RbNiCl<sub>3</sub> (P6<sub>3</sub>/mmc, No. 194), +2% uniaxial strain along [0001] by r2SCAN meta-GGA => largest local spin magnetic moment μ<sub>spin</sub> 1.577 μ_B, strain energy 1.557 meV atom⁻¹, longitudinal stress in uniaxial tension (+) or compression (−) 1.156 GPa; vs expt.: unstrained RbNiCl3 (P63/mmc): ordered moment 1.3 μB (for Ni, at a low temperature, by neutron scattering)
MnP-type FeAs by DFT (PBE) => largest local spin magnetic moment μ<sub>spin</sub> 0.923 μ_B; vs expt.: ordered moment 0.5 μB (orthorhombic MnP-type, powder, for Fe, 12 K, neutron diffraction)
SbFeO<sub>2</sub>F<sub>2</sub> (C2/c, No. 15), -1% biaxial strain in the (100) plane by DFT (PBEsol) => largest local spin magnetic moment μ<sub>spin</sub> 3.720 μ_B, strain energy 1.343 meV atom⁻¹, half-trace of the in-plane stress tensor (compression negative) -1.251 GPa
Ti<sub>2</sub>TaNbO<sub>8</sub> (Immm, No. 71) by DFT (PBEsol) => largest local spin magnetic moment μ<sub>spin</sub> 0.270 μ_B, ΔE<sub>mix</sub> vs. Cmmm TiTaO<sub>4</sub> and Cmmm TiNbO<sub>4</sub> -2.315 meV atom⁻¹
Mg<sub>3</sub>MnO<sub>4</sub> (C2/m, No. 12) by DFT (PBEsol) => largest local spin magnetic moment μ<sub>spin</sub> 4.032 μ_B
FePO<sub>4</sub>-II, spins alternating (001) planes by DFT (PBEsol) => largest local spin magnetic moment μ<sub>spin</sub> 3.671 μ_B, total energy with respect to the ferromagnetically initialised solution -79.85 meV per Fe atom; vs expt.: FePO4 (Pnma): ordered moment 4.15 μB (for Fe, at 2 K, by neutron diffraction, on a powder)
Ge<sub>2</sub>CO<sub>2</sub> (I-4m2, No. 119), point defect N<sub>O</sub>, under -0.5% of biaxial strain in the (001) plane (on the ordered crystal's own axes), 1 in 10 by PBE+D3(BJ) (remark: doubtful) => largest local spin magnetic moment μ<sub>spin</sub> 0.295 μ_B
K<sub>2</sub>NiO<sub>2</sub> (I4/mmm, No. 139), -2.4% biaxial strain in the (001) plane by PW91 => largest local spin magnetic moment μ<sub>spin</sub> 1.265 μ_B, strain energy 4.355 meV atom⁻¹, half-trace of the in-plane stress tensor (compression negative) -1.508 GPa
CdMnO<sub>2</sub> (P3m1, No. 156) by HSE06 hybrid DFT (remark: not the ground state) => largest local spin magnetic moment μ<sub>spin</sub> 3.898 μ_B
VSe (P63/mmc), on the lattice of NiSe by HSE03 => largest local spin magnetic moment μ<sub>spin</sub> 1.907 μ_B
MgP2TiS6, sheet by r2SCAN meta-GGA (remark: not the ground state) => largest local spin magnetic moment μ<sub>spin</sub> 1.359 μ_B
Hf3Ni20B6 (Fm-3m) by DFT (PBE) => largest local spin magnetic moment μ<sub>spin</sub> 0.000 μ_B